First-principles data

| compound | symmetry | system | method | remark | volume [Å^3/atom] | experiment |
|---|---|---|---|---|---|---|
| Li2WO3(TeO3) | P21/c, no. 14 | - | DFT-HSE06 | - | 12.2 | volume 12.21 Å³/atom (293 K, diffraction) |
| MgScZn2 | Fm-3m, no. 225 | - | DFT-r2SCAN | - | 17.5 | - |
| ZrTiSiGe | Pmm2, no. 25 | 2/2 SL | DFT (LDA) | - | 16.1 | - |
| Ca2LaS3 | P-3m1 | - | DFT (LDA) | - | 22.3 | - |
| VFe3 | Pm-3m, no. 221 | - | DFT-PBEsol | doubtful | 10.7 | - |
| SrLaRu2Si2 | P4mm, no. 99 | - | DFT-HSE06 | - | 22.8 | - |
| K3Fe2O4 | Fdd2, no. 43 | - | r2SCAN+U | - | 15.9 | K3Fe2O4 (Fddd): volume 16.22 Å³/atom (diffraction) |
| KCaAcBr6 | P-31c, no. 163 | - | r2SCAN+rVV10 | - | 38.0 | - |
| SrGeS2 | P4/mmm | - | GAM | - | 25.5 | - |
| RhPtAs | Fm-3m | - | r2SCAN+rVV10 | - | 16.0 | - |
| Al8CON6 | Pmn21, no. 31 | - | DFT-r2SCAN | - | 10.6 | - |
| RbHfF5 | P21/c, no. 14 | - | r2SCAN+rVV10 | - | 14.6 | volume 14.90 Å³/atom (diffraction) |